DFT results

NiPt3Si4 (P21/m) / r2SCAN / rms displacement at 298 K (Ni, a) 0.074 Å / rms displacement at 298 K (Ni, b) 0.088 Å / rms displacement at 298 K (Ni, c) 0.071 Å / rms displacement at 298 K (Pt, a) 0.064 Å / rms displacement at 298 K (Pt, b) 0.077 Å / rms displacement at 298 K (Pt, c) 0.063 Å
AgZr₄(001) slab (I4/mmm, No. 139), t_film = 10.6 Å / HISS / work function 3.95 eV
CdSiSbAs (I212121) / HSE06 / calculated band gap 0.89 eV
BiCl₃FRb (Cm, No. 8) / HSE06 / energy of formation -1.71 eV/atom
RuZnSn (I4/mmm) / r2SCAN (remark: elastically unstable) / elastic constant (C13) 106 GPa / elastic constant (C33) 233 GPa / elastic constant (C44) 91.3 GPa / elastic constant (C66) 89.3 GPa
Sb₃SeTi₅ (P6₃/mcm, No. 193) / r2SCAN / plasma frequency 2.60 eV / rms Fermi velocity 2.47 ×10⁵ m/s / resistivity times mean free path 19.8 ×10⁻¹⁶ Ω m² / lowest plasma frequency 2.38 eV / highest plasma frequency 2.99 eV / resistivity times mean free path along best axis 15.5 ×10⁻¹⁶ Ω m²
amorphous As₀.₁₆P₀.₀₅Se₀.₇₉ / r2SCAN+rVV10 (remark: a learned potential made the glass) / harmonic heat capacity (500 K) 0.322 J/(g K) / harmonic heat capacity (600 K) 0.324 J/(g K)
Ca₃Pd₈Pt (R3̄m, No. 166) / PBEsol / density of states within about 0.4 eV of the Fermi level 0.607 states/eV per atom / shear modulus (Hill average) 50.56 GPa / Young's modulus (Hill average) 134.1 GPa / elastic constant C11 198.4 GPa / elastic constant C12 94.08 GPa / elastic constant C13 86.20 GPa
Cmcm SnSe(010) on P42/mnm MgF2(100) / r2SCAN+rVV10 with HSE06 band edges / valence offset (film less substrate) 6.94 eV / conduction offset (film less substrate) -2.21 eV
BaIn2(P2O7)2 (C2/c), holes / HSE06 with spin–orbit coupling (remark: The holes are so heavy that they may hop rather than move in bands, which the calculation assumes) / highest power factor over relaxation time (300 K) 6.7 ×10¹⁰ W/(m K² s) / highest power factor over relaxation time (600 K) 6.7 ×10¹⁰ W/(m K² s) / highest power factor over relaxation time (900 K) 6.2 ×10¹⁰ W/(m K² s)
CFe₂RuZn (P4/mmm, No. 123), 15 GPa / BLYP / net moment 0.78 μB/atom
AuLaSb₂ (P4/nmm, No. 129) / r2SCAN / electron phonon coupling lambda 0.41 / three lowest branches share of lambda 9 % / superconducting temperature 0.21 K / superconducting temperature anisotropic 1.4 K / superconducting temperature by McMillan's formula 0.24 K / superconducting temperature by Allen and Dynes formula 0.25 K; vs expt.: superconducting temperature 0.64 K (in the charge-density-wave state, by resistivity, specific heat and susceptibility)
CuGa₃Sr₂Zn₄ (P4̄m2, No. 115) / r2SCAN / colour CIELAB (L*) 83 / colour CIELAB (a*) -6 / colour CIELAB (b*) 7 / colour CIELAB (C*) 9
BaBiAsO6 (P312), at 600 K / r2SCAN / lattice thermal conductivity within one 100 nm grain (a) 2.3 W/(m K) / lattice thermal conductivity within one 100 nm grain (b) 2.3 W/(m K) / lattice thermal conductivity within one 100 nm grain (c) 1.4 W/(m K)
Fe₀.₃₇Ni₀.₃₆Cr₀.₀₅Si₀.₁B₀.₁₂ glass / r2SCAN (remark: a learned potential made the glass; some cells are partly ordered) / harmonic heat capacity (100 K) 0.243 J/(g K) / harmonic heat capacity (150 K) 0.339 J/(g K) / harmonic heat capacity (200 K) 0.395 J/(g K) / harmonic heat capacity (250 K) 0.429 J/(g K) / harmonic heat capacity (300 K) 0.451 J/(g K) / harmonic heat capacity (400 K) 0.476 J/(g K)
Al₂BiPd₈ (Cm, No. 8) / r2SCAN / states at the Fermi level per eV per atom of its element (Pd 4d) 0.29 / states at the Fermi level per eV per atom of its element (Al 3p) 0.41 / states at the Fermi level per eV per atom of its element (Bi 6s) 0.11 / states at the Fermi level per eV per atom of its element (Bi 6p) 0.48
Ag₃AlBa₂In₄ (P4̄m2, No. 115) / r2SCAN / energy of formation -0.37 eV/atom
FH₄NO₄SSn(010) slab (P2₁/c, No. 14), SnO termination above SO, from the bulk band edges / HSE06 / surface ionization energy 7.03 eV
CuGe₂PdSc (I4̄m2, No. 119), under biaxial strain of -3.6% in the (001) plane, other dimensions fixed / HSE06 / lowest optical phonon at the zone centre (negative if imaginary) 113.0 cm⁻¹
Fd3̄m ZnGa₂O₄ (100)/Fd3̄m Co₃O₄ (100) / r2SCAN+rVV10 / shortest distance across 1.90 Å
Co₂Pt₇ (Fmmm, No. 69) / r2SCAN / field gradient Vzz (Co) -5.07 ×10²¹ V/m² / highest NQR line (Co) 11.0 MHz
B₂Co₃Y (P6/mmm, No. 191) / r2SCAN / shear modulus 139 GPa / Young's modulus 340 GPa / Poisson ratio 0.23 / density 7.40 g/cm³ / hydrostatic bulk modulus 206 GPa / universal anisotropy index 0.09
Ba₃Ge₄Pd₄ (Immm, No. 71) / r2SCAN / mean Bader basin volume (Ba) 26.1 Å³ / mean Bader basin volume (Pd) 23.7 Å³ / mean Bader basin volume (Ge) 22.5 Å³
O₂Sb₂Sr₂Te₃ (C2/m, No. 12) / r2SCAN+rVV10 / elastic constant (C46) -1.0 GPa
CuGaLa₂ (Pmm2, No. 25) / PBEsol / Poisson's ratio (Hill average) 0.289 / longitudinal speed of sound in a polycrystal 3.479 km/s / transverse speed of sound in a polycrystal 1.896 km/s / elastic Debye temperature 220.7 K
CdFHO (Pmn2₁, No. 31) / SevenNet-0 (machine-learned potential) / energy of formation -1.54 eV/atom
ZnS (110) covered by Nb₆C₅ / r2SCAN / interface energy 0.85 J/m²
MgMoO₁₂P₃Ti (R3c, No. 161) / r2SCAN+U / energy above hull 34 meV/atom / density 3.35 g/cm³
Sc3In2Al2N7 (R-3m), -2% biaxial strain in the (0001) plane / PBE0 / volume 10.4 Å³/atom
AlLaMg₁₁ (C2/m, No. 12) / r2SCAN / nearest neighbours (Mg–Al) 2.92 Å / nearest neighbours (Mg–Mg) 2.92 Å / nearest neighbours (La–Mg) 3.60 Å
bismuth indate (BiInO₃) (Pnma, No. 62) / r2SCAN / specific heat at 300 K 0.287 J/(g K)
InMg₄Y₅ (P4/mmm, No. 123) / r2SCAN / mean Bader charge (Y) 1.11 e / mean Bader charge (Mg) -0.93 e / mean Bader charge (In) -1.82 e